Simulation summary

Ru$_{63}$Cu (space group Fmm2, No. 42) by r2SCAN => V/N 13 A^3/atom
Rb5SiO4(OH) (space group C2/m) by r2SCAN => ω$_{LO}$,max 3784 cm^-1
Rh4Zn3In (space group R-3m) by r2SCAN => In-site V$_{zz}$ 0.93 ×10²¹ V/m², In quadrupolar asymmetry parameter η$_Q$ 0.00, absolute value of the nuclear quadrupole coupling constant of indium 17.3 MHz, highest nuclear quadrupole resonance frequency of indium 2.88 MHz
C10H22PPt (space group P-1) by r2SCAN+rVV10 => electron effective mass 6.80 m₀
Mg substituting for Si at the interface between GaP and the Si(001) substrate, 0.84·10¹⁴ at./cm² by r2SCAN => impurity energy at the interface relative to the Si interior -1.89 eV
ZnIn2GeN4 (space group I-42m) by r2SCAN => K$_0$ 158 GPa
ilmenite CdSnO$_3$, Rh substitutional on Sn (Rh$_{Sn}$), site fraction 1/8 by r2SCAN+D3(BJ)-ATM (remark: doubtful: it includes the strain energy of another functional's geometry) => substitution energy 3.7 eV
BaMn$_2$Si$_2$ (space group I4/mmm, No. 139) by PBEsol => electronic density of states near the Fermi level (within about 0.2 eV) 0.769 states/eV per atom, highest spin magnetic moment among all atomic sites 2.496 μ_B
Nb2VC2 (space group C2/m), (010) surface by r2SCAN => work function Φ 4.1 eV
I41/amd Sn(101) on P-3m1 La2O3(0001) by r2SCAN+rVV10 with HSE06 band edges (remark: this method failed a lab check: a barrier's change between two metals on one substrate) => electron barrier height 1.91 eV, hole barrier height 3.36 eV
FeGa$_3$ (space group P4$_2$/mnm, No. 136) by revTPSS => a-axis lattice constant 6.178 Å, c lattice constant 6.420 Å; vs experiment: a = 6.267, c = 6.56 Å (tetragonal, powder XRD)
ordered GaSb$_{0.75}$As$_{0.25}$ (space group P$\bar{4}$3m, No. 215), C substitutional on Sb (C$_{Sb}$), in the growth environment that most promotes this defect by r2SCAN+rVV10 with HSE06 band edges => formation energy (charge 0, Fermi level at VBM) 2.11 eV, formation energy (charge -1, Fermi level at VBM) 2.13 eV
B20 OsSi by r2SCAN => specific heat at constant volume at 298 K 0.197 J/g·K
CaV$_2$TeO$_8$ (space group C2/m, No. 12) by r2SCAN => b-axis hole effective mass 2.6 m₀, effective mass of holes at 4° to the a-axis 4.5 m₀, hole effective mass at 4° from the c* axis 7.1 m₀
ZnTl$_2$SiSe$_4$ (space group I$\bar{4}$2m, No. 121) by SOGGA11 (remark: doubtful: it relaxed to a cell whose proportions differ from the given one's by over 8%) => V/N 37 A^3/atom
ordered TiGe$_{1.5}$Si$_{0.5}$ (space group Pmma, No. 51), calculated at 600 K by r2SCAN (remark: metallic, and in good metals electrons carry most of the heat; by r2SCAN, their part is 31 W/(m K) at 300 K; the lattice part leaves out scattering by electrons, so may be too high) => κ$_L$ 6.4 W m-1 K-1, isotopically pure lattice thermal conductivity 6.6 W m-1 K-1, lattice thermal conductivity κ$_L$ for 100 nm grains 4.8 W m-1 K-1, thermal diffusivity due to phonons 2.5 mm²/s, C$_V$ 2.59 MJ/(m³ K), C$_v$-weighted anharmonic phonon linewidth as % of frequency 1.5